Calculated properties

Calculations on Ga1 Nb1 O4 (No. 12) (at 300 K) with r2SCAN yield a lattice contribution to the thermal conductivity of 9.3 W/mK, an isotopically pure lattice thermal conductivity of 9.3 W/mK, a κL at 100 nm grain size of 5.4 W/mK, a lattice contribution to the thermal diffusivity of 3.7 mm²/s, a CV of 2.48 MJ/(m³ K) and a Cv-weighted anharmonic phonon linewidth as % of frequency of 2.3.
Calculations on a sheet of PbSnSe2 with r²SCAN+rVV10 yield an a-axis lattice constant of 3.956 Å, an average nearest-neighbor distance ⟨dNN⟩ of 2.755 Å and a vertical height h between the lowest and highest atoms of 6.187 Å.
With r2SCAN, we obtain for Zr2Cu3Ga (Fmmm) a lightness in the CIE L*a*b* color space of 80, a CIELAB red-green coordinate a* of -1, a yellowness (b*) of 9 and a C* (CIELAB color) of 9.
Calculations on C1 Hf1 Nb1 Sn1 (No. 186) with r2SCAN yield a N(EF) including spin-orbit coupling of 0.57 per eV per atom.
With r²SCAN+D3(BJ), we obtain for C2H2N6O4 (P21/c) (at 1.5 GPa) (remark: without LO-TO splitting) a highest optical phonon frequency at Γ of 3204 1/cm.
With r2SCAN, we obtain for SrHfO3 (Cmcm) (-1.5% biaxial strain in the (010) plane) a volume of 13.4 Å^3/atom.
Calculations on Ba3 O7 Te2 (No. 13) with r2SCAN yield a G-modulus of 21 GPa and a Young's modulus E of 54 GPa.
Calculations on Li1 O4 P1 Sr1 (No. 169) with r2SCAN yield a vibrational Helmholtz energy A_vib at 50 K of 84 meV/atom, a vibrational Helmholtz energy A_vib at 100 K of 83 meV/atom, a vibrational Helmholtz energy A_vib at 200 K of 74 meV/atom, a vibrational Helmholtz energy A_vib at 298 K of 59 meV/atom, a vibrational Helmholtz energy A_vib at 600 K of -21 meV/atom and a vibrational Helmholtz energy A_vib at 1000 K of -178 meV/atom.
With r2SCAN, we obtain for monoclinic ThC2 a volume of 15.7 Å^3/atom. When it is measured, the volume is 14.69 Å³/atom (diffraction).
With r²SCAN+D4, we obtain for Cl4 Fe1 S4 V3 (No. 9) a bulk modulus of 30 GPa.
Calculations on a neutral P vacancy in Cs2Al2P2O9 (P-1) (45-atom cell, from the pure elements) with BLYP (remark: doubtful: it includes the strain energy of another functional's geometry) yield a ΔEf of 11.69 eV.
Calculations on Ag1 Cu1 Ti4 Zr6 (No. 139) with HSE06 yield a density of electronic states g(E) within roughly 0.4 eV on either side of the Fermi level of 0.823 states/eV per atom.
Calculations on Ba2 Ca2 Mg15 (No. 166) with r2SCAN yield an electron occupation of the 5p subshell per barium atom of 6.0 and a Ba 5p-band center vs. EF (occupied states) of -13.95 eV.
With r2SCAN, we obtain for Ag3 Al4 Au1 Y2 (No. 115) a calculated electronic band gap of 0.00 eV.
With r2SCAN, we obtain for PdInSb (F-43m) a mean Pd Bader volume of 20.5 Å^3, a mean In Bader volume of 20.4 Å^3 and a mean Sb Bader volume of 26.9 Å^3.
With PET-OMAD-S (machine-learned potential), we obtain for Nb1 Ru2 Ta2 W1 (No. 65) (remark: without LO-TO splitting) a highest optical phonon frequency at Γ of 230 1/cm.
Calculations on Co1 Fe2 Pt8 (No. 12) with r2SCAN yield a magnetic moment per atom of 1.05 μB per atom.
With HSE06 + spin-orbit coupling, we obtain for P2 S3 Se3 Sn1 (No. 146) a thermopower of the undoped material at 900 K assuming DOS-proportional scattering of -768 μV/K.
With HSE06, we obtain for F3 K1 Li2 (No. 139) a wavenumber of the lowest-lying optical phonon at the Brillouin zone centre (negative if imaginary) of 93.48 1/cm.
Calculations on O2 Sb1 Tl1 (No. 57) with PBEsol yield a D_calc of 7.41 g/cc and a formation energy with respect to competing phases of -11 meV/atom.
With r2SCAN, we obtain for ScAlO3 perovskite (No. 62) an electron effective mass along a of 2.2 mₑ, a conduction-band effective mass along c of 2.9 mₑ and an electron mass parallel to the b-axis of 43 mₑ.
Calculations on Ge1 Pt1 Te1 (No. 29) with r2SCAN yield a GH of 71.93 GPa, a Young's modulus (Voigt–Reuss–Hill average) of 179.7 GPa, a ν_VRH of 0.249, an aggregate compressional wave velocity VP of 4.530 km/s and a S-wave velocity of the polycrystalline material of 2.619 km/s.
Calculations on Ba6 Nd2 O17 Ti4 (No. 194) with r²SCAN shifted to the HSE06 gap yield a zero-frequency electronic refractive index of 1.98, an electronic contribution to the dielectric constant of 3.93, an optical constant n at 589 nm of 2.03, a zero-frequency electronic birefringence Δn(0) of 0.053, a refractive-index anisotropy at 589 nm of 0.057 and an Abbe number of 32.
Calculations on recoil-free γ-ray resonance absorption by antimony-121 in Ca2 Ir1 Ni1 Sb2 (No. 72) with r2SCAN yield an isomer shift at Sb nuclei (InSb standard) of 1.93 mm/s, an antimony nuclear quadrupole coupling e²Qq of 3.33 mm/s, a zz component of the Sb electric-field-gradient tensor in its principal axis system of -7.60 ×10²¹ V/m² and a Sb-site field-gradient asymmetry parameter of 0.12.
With r2SCAN, we obtain for TiCo4Ga5 (P4/mmm) a resistivity × MFP, worst axis of 19.5 ×10⁻¹⁶ Ω m².
Calculations on Cu2 Ge2 Y1 (No. 139) with r2SCAN yield a dν/dP of the highest-wavenumber mode of 4.5 cm-1/GPa, a Grüneisen constant of the highest-frequency vibration of 1.88, a lowest mode Grüneisen constant from 50 cm-1 upwards of 1.87 and a bulk modulus of 110 GPa.
Calculations on a missing Ru atom in P1 Ru1 Se1 (No. 14) with r²SCAN with HSE06 band edges (remark: further charges may be stable) yield a number of unpaired electrons per defect of charge +1 of 1, a number of unpaired electrons per defect of charge 0 of 2, a number of unpaired electrons per defect of charge -1 of 1 and a number of unpaired electrons per defect of charge -2 of 0.00.
Calculations on O4 P1 Tl3 (No. 173) with r2SCAN yield a Fröhlich electron-phonon coupling parameter for holes of 4.19, a binding energy of the hole polaron of 131 meV, a polaron-renormalized hole effective mass of 4.5 mₑ and an average LO phonon energy of 29 meV.
Calculations on Ag2 Cl6 H1 Mn1 (No. 58) with r²SCAN+U yield a silver site moment of -0.07 Bohr magnetons and a manganese site moment of 3.96 Bohr magnetons.
Calculations on Hf1 Rh2 Ti1 (No. 123) with r2SCAN yield a volume of 16.0 Å^3/atom.
Calculations on CaZrPt (P4/nmm) with r2SCAN yield an average net Bader charge per Ca atom of 1.35 e, an average net Bader charge per Zr atom of 1.43 e and an average net Bader charge per Pt atom of -2.78 e.
With r2SCAN, we obtain for Ba1 Cu1 P3 Si2 (No. 11) a hole Fröhlich mass of 0.66 mₑ and a Fröhlich-model mass m* of conduction electrons of 0.49 mₑ.